Formula & Symmetry & System & Method & Remark & Result & measured \\
\hline
MgO & Fm-3m & - & revPBE & - & arithmetic mean of the Voigt and Reuss shear moduli 110.2 GPa; Hill-averaged Young's modulus 261.8 GPa; elastic stiffness c11 245.3 GPa; elastic stiffness c12 87.40 GPa; elastic stiffness c44 137.7 GPa & shear modulus 130.3 GPa (periclase, 298 K, isotropic average), Young's modulus 310 GPa (at room temperature, on a single crystal), C11 289.2 GPa (rock-salt, single crystal, 293 K), C12 91 GPa (rock-salt), C44 148 GPa (single crystal, 293 K, ultrasonic) \\
infinite-layer CaCuO$_{2}$ & - & at 20 GPa & r2SCAN & - & lowest q = 0 optical phonon frequency ν$_{opt}$ (minus sign if imaginary) 172.2 1/cm & - \\
zincblende beryllium telluride & - & uniaxially strained by +2% along [111] & RPBE+D3 & - & effective mass of electrons 0.29 mₑ & - \\
ordered Hf$_{0.25}$Ti$_{0.75}$N & P$\bar{6}$m2 & - & PBEsol & - & ρ(300 K) 18.7 micro-ohm cm & - \\
UOs & Pm$\bar{3}$m & - & r2SCAN & - & formation energy from the elements -0.03 eV per atom & - \\
TaCu$_{2}$Ga & Fm$\bar{3}$m & - & PBEsol & - & calculated band gap E$_{g}$ 0.00 eV & - \\
Ni$_{3}$Fe & R$\bar{3}$m & +0.5% isotropic strain within the (11$\bar{2}$0) plane & PBEsol & - & c 24.30 Å; calculated density 9.059 g/cm³; average nearest-neighbor distance 2.451 Å; min. Fe–1NN distance 2.451 Å; longest Fe–neighbour distance in the first coordination sphere 2.475 Å; ε$_{⊥}$ (normal to the (11$\bar{2}$0) plane) -0.353 % & - \\
MgGa$_{2}$As$_{2}$Se$_{2}$S$_{2}$ & P$\bar{3}$m1 & temperature: 300 & r2SCAN+rVV10 & - & maximum over directions of the lattice thermal conductivity (LTC) at 300 K using r²SCAN with a dispersion correction 25.3 W m⁻¹ K⁻¹; directionally averaged lattice thermal conductivity κ$_{l}$ at 300 K for a monoisotopic composition (Peierls–Boltzmann equation, r2SCAN) 17.78 W m⁻¹ K⁻¹; four-phonon contribution to the total scattering rate of heat-carrying phonons at 300 K (BTE, r2SCAN) 11 %; phonon mean free path at which the normalized cumulative κ$_{L}$ reaches 0.5 (BTE with r2SCAN, T = 300 K) 79.5 nm & - \\
BeCdSSe & P3m1 & -0.75% biaxial strain in the (0001) plane & optB86b-vdW & - & atomic volume 20.7 Å3/atom & - \\
manganese monoselenide & P6$_{3}$mc & - & r2SCAN+rVV10 & - & calculated smallest direct gap 2.41 eV & MnSe (P63mc): band gap 3.5 eV (nanostructure, optical gap) \\
boron thiophosphate & I$\bar{4}$ & - & PBE & - & formation energy from the elements -0.27 eV per atom & - \\
linzhiite (iron disilicide) & - & - & r2SCAN, from the optical spectrum & - & intraband plasma energy ħω_p 2.76 eV & - \\
AuSbO4 & Cmmm & - & r2SCAN+rVV10 with independent particles and HSE06's gap & - & ε$_{∞}$ (IPA) 4.52; difference in optical absorption threshold between polarizations 0.48 eV; maximum theoretical power conversion efficiency (PCE) of a solar absorber layer 500 nm thick 4.1 %; linear absorption coefficient at a wavelength of 589 nm 0.00 per μm & - \\
rock-salt LaP & Fm-3m & - & PET-OMAD-S (machine-learned potential) & - & arithmetic mean of the Voigt and Reuss shear moduli 19.05 GPa; Hill-averaged Young's modulus 52.05 GPa; elastic stiffness c11 147.8 GPa; elastic stiffness c12 23.51 GPa; elastic stiffness c44 6.11 GPa; highest phonon frequency at q = 0 for the cell used in the calculation 167.1 1/cm & - \\
ordered Ta$_{0.75}$Nb$_{0.25}$C & Cmmm & uniaxially strained by -1% along [010] & PBE & - & atomic volume 11.2 Å3/atom & - \\
α-Sn & Fd-3m & +2% uniaxial strain along [111] & revPBE+SOC & - & mean density of states in a window of roughly ±0.2 eV centred on E$_{F}$ 0.070 states/eV per atom & - \\
LuTiNbO$_{6}$ & P3 & - & HSE06 & - & ε$_{inf}$ 4.43; lowest zone-centre optical mode frequency 117 1/cm; max. Gamma-point phonon frequency (incl. LO/TO splitting) 801 1/cm & - \\
K$_{4}$CdSb$_{2}$ & R$\bar{3}$m & - & r2SCAN & doubtful & harmonic average of the effective mass of holes over crystal directions 1.589 mₑ & - \\
L10 VIr & - & - & r2SCAN & - & magnetic moment per atom 0.00 Bohr magnetons per atom & - \\
α-AgVO3 & C2/c & - & r2SCAN+U & - & atomic volume 14.5 Å3/atom & volume 14.08 Å³/atom (diffraction) \\
KBr3 & P4/mmm & - & r2SCAN & - & formation energy from the elements -0.99 eV per atom & - \\
rocksalt common salt & Fm$\bar{3}$m & at 6 GPa & PBE+D3(BJ) & - & calculated band gap E$_{g}$ 6.02 eV & NaCl (cubic, Fm-3m) at ambient pressure: band gap 8.8 eV \\
VNi$_{8}$Ga & P4/m & double counting: fixed, kelvin: 600 & PBEsol+DMFT at 600 K with a fixed double counting, paramagnetic & - & paramagnetic DMFT band gap 0.0 eV; DMFT quasiparticle mass enhancement m*/m$_{b}$ 1.6; Sommerfeld coefficient γ per formula unit from DMFT 32.5 mJ/(mol K²); max. long-lived local moment m$_{z}$ (DMFT, PM phase) 0.3 μB; largest unscreened (instantaneous) local moment along one axis within DMFT 1.90 μB & - \\
CaPb$_{3}$Te$_{4}$ & Pm$\bar{3}$m & - & PBEsol & - & atomic volume 33.1 Å3/atom & - \\